First-principles data

- ordered Ni3Sn0.5Ge0.5 in #187: r2SCAN volume 11.8 Å³/atom
- Ge in #63: r²SCAN+rVV10 volume 24.4 Å³/atom; vs observed: Ge (Fd-3m): volume 22.63 Å³/atom (diffraction)
- Hf5Pd in Cmmm, +0.5% uniaxial strain along [100]: PBEsol volume 20.0 Å³/atom
- Ba3PoSe2 in #164: r²SCAN+rVV10 volume 39.0 Å³/atom
- LaTiNbO6 in P-31c: r2SCAN volume 13.5 Å³/atom
- ordered Cs0.5Rb0.5H in #123, under biaxial strain of +2.4% in the (110) plane: PET-MAD-S 1.6 (machine-learned potential) volume 26.7 Å³/atom
- Br2CdCl2I2IrRb in #1: PET-MAD-S 1.6 (machine-learned potential) volume 34.6 Å³/atom
- Fe8Co in I4/mmm: PBEsol volume 10.9 Å³/atom
- Pb2S3Tl2 in #166: rev-vdW-DF2 volume 28.3 Å³/atom
- chalcopyrite AgInSe2 in I-42d, -3% uniaxial strain along [110]: PBEsol volume 27.1 Å³/atom; vs observed: unstrained AgInSe2 (I-42d): volume 27.27 Å³/atom (diffraction)
- rhombohedral BaO3Ti, uniaxial strain ε = +1.5% along [11-20]: PET-OMat-S (machine-learned potential) volume 13.6 Å³/atom; vs observed: unstrained BaO3Ti (R3m): volume 12.85 Å³/atom (diffraction)
- As2CoRh in #11: r2SCAN volume 14.5 Å³/atom